Computed values

Rb2CoS2 (space group Ibam, orthorhombic) | r²SCAN+rVV10 and HSE06 | static permittivity 7
Mg2InSbN4 (space group Pmn2_1, orthorhombic) | r2SCAN | static permittivity 10
Rb2LaBiTe4 (space group P2/m, monoclinic) | PBEsol | static permittivity 21
BeZn4SeTe4 (space group R3m, rhombohedral) | PBEsol (remark: doubtful) | static permittivity 11
CaMg2MnS4 (space group I4/mmm, tetragonal) | r²SCAN and HSE06 | static permittivity 23
α-GeS | r²SCAN and r²SCAN+rVV10 | static permittivity 18; vs experiment: static permittivity = 25.1 (along c)
CaLaMgTaO6 (space group P2_1, monoclinic) | r²SCANh | static permittivity 22
SnMoO4 (space group I4_1md, tetragonal) | r²SCAN+U and HSE06 | static permittivity 18
BaMgO2 (space group P4/nmm, tetragonal) | r2SCAN | static permittivity 19
Be2SiO4 (space group R-3, rhombohedral) | revPBE+D3 | static permittivity 6; vs experiment: static permittivity = 6.22
MgCu2SiS4 (space group Pmn21), -2.4% biaxial strain in the (010) plane | r2SCAN | static permittivity 8
C4H8Br2CdN8 (space group P2_1/c, monoclinic) | r²SCAN and r²SCAN+rVV10 | static permittivity 6
BaO2 (space group Cmcm, orthorhombic) | GAM (remark: doubtful: it relaxed to a cell whose proportions differ from the given one's by over 8%) | static permittivity 9; vs experiment: BaO2 (I4/mmm): static permittivity = 10.7 (298 K, at 2 MHz)
Lu2Ti2O7 (space group C2/m, monoclinic) | r2SCAN | static permittivity 14
Li2VF6 (space group P42/mnm) | r²SCAN+U and HSE06 | static permittivity 8
AcAgOSe (space group P4/nmm, tetragonal), +1% biaxial strain parallel to (110) | r²SCAN+D3(BJ) | static permittivity 19